DFT results

Formula & Space group & System & Theory & Estimated energy of Ce³⁺'s lowest 4f-5d absorption [eV] \\
\hline
AlLaLi$_2$O$_4$ & No. 152 & - & r²SCAN+U ΔSCF, scaled to measurement & 3.07 \\
LaP$_3$N$_6$ & No. 205 & - & r²SCAN+U ΔSCF, scaled to measurement & 3.97 \\
Gd$_3$O(CO$_3$)$_3$(OH) & No. 5 & site: Gd6 & r²SCAN+U ΔSCF, scaled to measurement & 3.38 \\
YNaSe$_2$ & No. 166 & - & PBEsol ΔSCF, scaled to measurement & 2.70 \\
CaGeF$_6$ & No. 148 & - & PBEsol ΔSCF, scaled to measurement & 4.52 \\
LiYAlPN4 & I-4 & - & PBEsol ΔSCF, scaled to measurement & 2.61 \\